Calculated properties

Experiment gives TiO2 (P42/mnm) a density of 4.26 g/cm³ (rutile, white pigment) and a cohesive energy of 6.63 eV per atom (rutile).
Task: estimate the r²SCAN+rVV10 result for rutile (TiO2).
Answer: crystal density 4.28 g/cc, energy above the convex hull of competing phases 9 meV atom⁻¹ and energy of cohesion 6.91 eV per atom

Q: What does PET-OMAD-S (machine-learned potential) give for Ba4Te3S (Pm-3m)?
A: The formation enthalpy is -1.79 eV per atom.

Q: What does r²SCAN give for Pa2NiIn4Te2 (I4/mmm)?
A: The maximum local moment m_max is 1.00 Bohr magnetons, the spontaneous magnetization is 0.00 T, the absolute spin polarisation at the Fermi level is 0.0 % and the magnetic energy difference ΔE = E_other − E_FM (lowest-energy other order) is -29 meV per magnetic atom.

Task: estimate the a hybrid's calculation of manganese's light (HSE06 ΔSCF on r²SCAN+U's structure, scaled to measurement) result for melilite-type Ca2ZnGe2O7 (ion: Mn2+).
Answer: Mn²⁺ photoluminescence (PL) energy 2.38 eV

Task: estimate the MACE-MPA-0 (machine-learned potential) result for InGaO3 (R3c) (under uniaxial strain of +1.5% in the [0001] direction) (remark: without LO-TO splitting).
Answer: ω_max(Γ) 600 cm⁻¹

Q: What does r²SCAN+rVV10 give for NaSrAs (P-62m)?
A: The crystal density is 3.85 g/cc, the energy above the convex hull of competing phases is -86 meV atom⁻¹ and the energy of cohesion is 3.12 eV per atom.

Measurements on bulk In (I4/mmm) find a band gap of 0 eV (a metal, no gap).
Q: What does revPBE+D3(BJ) give for the (10-10) In surface (P63/mmc) (14.5 Å thick film)?
A: The calculated energy band gap is 0.00 eV.

Q: What does r²SCAN+rVV10 give for Zr4TiTe4 (I4/m)?
A: The magnetic moment per atom is 0.00 μB/atom.

Q: What does a calculation of effective masses (r²SCAN on HSE06's structure, without spin-orbit coupling) give for MgZnO2 (I41/amd)?
A: The avg. m_h* is 0.96 m₀, the conduction-band density of states effective mass is 0.30 m₀, the m*_e along the lightest axis is 0.30 m₀, the largest principal value of the conduction-band effective mass tensor is 0.31 m₀, the splitting between the lowest and next conduction bands at the conduction band minimum is 3.41 eV and the m*_DOS,h is 5.21 m₀.

Task: estimate the r²SCAN result for Lu6MnPb2 (P-62m).
Answer: formation enthalpy -0.36 eV per atom

Task: estimate the r²SCAN result for PaNpO2F6 (R-3).
Answer: crystal density 7.81 g/cc and energy of cohesion 5.97 eV per atom

Q: What does r²SCAN give for BaB2O4 (R3c) (remark: without LO-TO splitting)?
A: The ω_max(Γ) is 1548 cm⁻¹.

Task: estimate the r²SCAN result for Nb3GaB4 (P-6m2).
Answer: crystal density 7.21 g/cc, energy above the convex hull of competing phases 13 meV atom⁻¹, energy of cohesion 6.59 eV per atom and density of states at the Fermi level 0.33 per eV per atom

Task: estimate the SCAN result for 3R-CaGe2 (R-3m).
Answer: density of states within about 0.2 eV of the Fermi energy 0.152 states/eV per atom and average Fermi velocity 4.500 10⁵ m/s

Q: What does PBE give for Ti3MnN (Pm-3m)?
A: The crystal density is 5.12 g/cc, the energy above the convex hull of competing phases is 147 meV atom⁻¹, the energy of cohesion is 5.74 eV per atom and the density of states at the Fermi level is 0.72 per eV per atom.

Task: estimate the r²SCAN result for LiB2O2N (Cc).
Answer: cell volume per atom 6.7 Å^3/atom

Q: What does r²SCAN give for Cu2MgO4 (I41/a) (element: Li)?
A: The average Li binding energy at interstitial sites is 2.72 eV per atom, the average Li intercalation voltage is 2.72 V, the volume expansion upon Li insertion is 12.7 %, the moles of Li atoms taken up per mole of host formula units is 1 and the energy above competing phases after full Li insertion is 98 meV atom⁻¹.

Task: estimate the PET-OMAD-S (machine-learned potential) result for SrP (P-62m).
Answer: bulk elastic modulus 46 GPa

In the lab, Pt3Si (Pnma) shows a density of 17.19 g/cm³ (β, CFe3 type).
Task: estimate the r²SCAN result for Pt3Si (Pnma).
Answer: crystal density 17.16 g/cc, energy of cohesion 5.96 eV per atom and density of states at the Fermi level 0.23 per eV per atom

Q: What does r²SCAN+rVV10 give for Tl2O2(CO3) (Fmm2)?
A: The crystal density is 8.50 g/cc, the energy above the convex hull of competing phases is 39 meV atom⁻¹ and the energy of cohesion is 4.34 eV per atom.

Q: What does WC give for Ag (biaxially strained by -2% in the (001) plane) (remark: doubtful)?
A: The energy relative to the unstrained structure is 2.941 meV atom⁻¹.

Task: estimate the r²SCAN+rVV10 with independent particles and r²SCAN+rVV10's gap, at long wavelengths result for LiGeSbTe3 (Cc) (gap: own, wavelength: 589, thickness: 500).
Answer: n(0) (IPA) 5.51 and Δn(ω→0) in the IPA 2.138

Q: What does r²SCAN+D4 give for 1T-Lu2CCl2 (P-3m1)?
A: The cell volume per atom is 20.4 Å^3/atom.

In the lab, unstrained ScAs (Fm-3m) shows a volume of 20.39 Å³/atom (diffraction).
Q: What does r²SCAN give for rocksalt ScAs (biaxially strained by -2.4% in the (001) plane)?
A: The cell volume per atom is 19.7 Å^3/atom.